Calculated properties

| Formula | Symmetry | System | experiment | Functional | Average volume per atom [A^3/atom] |
|---|---|---|---|---|---|
| triclinic LuMoO<sub>4</sub>Br | P-1 | +1.6% uniaxial strain along [001] | - | HSE06 hybrid DFT | 17.5 |
| La4Co | I41/amd | - | - | r2SCAN meta-GGA | 32.9 |
| triclinic Ba<sub>2</sub>OHI | P1 | - | - | MACE-MPA-0 (machine-learned potential) | 30.6 |
| C2H8Mn2N2Se2 | Pbca | - | volume 12.29 Å³/atom (293 K, diffraction) | r2SCAN+rVV10 | 11.9 |
| orthorhombic Sc<sub>2</sub>AlN<sub>3</sub> | Immm | -1% uniaxial strain along [001] | - | r2SCAN meta-GGA | 10.4 |
| tetragonal RuRh<sub>2</sub>In<sub>2</sub>Ga | I4/mmm | - | - | r2SCAN meta-GGA | 15.5 |
| cubic Zn<sub>4</sub>OS<sub>3</sub> | P-43m | - | - | HSE06 hybrid DFT | 17.7 |
| tetragonal MgBeSe<sub>2</sub> | I-42d | - | - | r2SCAN meta-GGA | 21.3 |
| NbRu3Ga2 | P4/mmm | - | - | r2SCAN meta-GGA | 14.3 |
| tetragonal InAlP<sub>2</sub> | P-4m2 | +0.5% biaxial strain in the (110) plane | - | SevenNet-l3i5 (machine-learned potential) | 23.7 |
| orthorhombic RbPaF<sub>6</sub> | Cmme | at 5 GPa | RbPaF6 (Cmme) at ambient pressure: volume 17.73 Å³/atom (diffraction) | rVV10 | 15.7 |
| trigonal Co<sub>4</sub>Al<sub>2</sub>O<sub>9</sub> | P-3c1 | - | - | r2SCAN meta-GGA | 8.5 |